Experiment gives unstrained TiN (Fm-3m) a volume of 9.51 Å³/atom (diffraction).
Task: estimate the r2SCAN meta-GGA result for rock-salt TiN in Fm-3m (+2.4% uniaxial strain along [001]).
Answer: average volume per atom 9.6 Å³ per atom

Task: estimate the DFT-LDA result for cubic Ru1 Si1 V1 in F-43m, #216.
Answer: average volume per atom 14.8 Å³ per atom

Measurements on Mg2Sn (Fm-3m) find a volume of 25.80 Å³/atom (diffraction).
Q: What does r2SCAN meta-GGA give for antifluorite Mg2Sn in Fm-3m, #225?
A: The average volume per atom is 25.8 Å³ per atom.

Task: estimate the r²SCAN+rVV10 result for orthorhombic Ag1 Li1 Na2 Te2 in Pmc21, #26.
Answer: average volume per atom 24.0 Å³ per atom

Q: What does MS2 give for tetragonal ordered Mg0.5Zn0.5O in P4/mmm, #123 (+2.4% biaxial strain in the (001) plane)?
A: The average volume per atom is 9.8 Å³ per atom.

Q: What does PET-OMAD-S (machine-learned potential) give for tetragonal ordered Mg0.5Zn0.5F2 in I41md, #109?
A: The average volume per atom is 11.3 Å³ per atom.

Task: estimate the HSE06 hybrid DFT result for trigonal Ba2 O9 Sr2 Ta2 in P-3m1, #164.
Answer: average volume per atom 15.3 Å³ per atom

Q: What does r2SCAN meta-GGA give for tetragonal Al3 B1 N2 P2 in P-4m2, #115 (+1.6% uniaxial strain along [001])?
A: The average volume per atom is 12.9 Å³ per atom.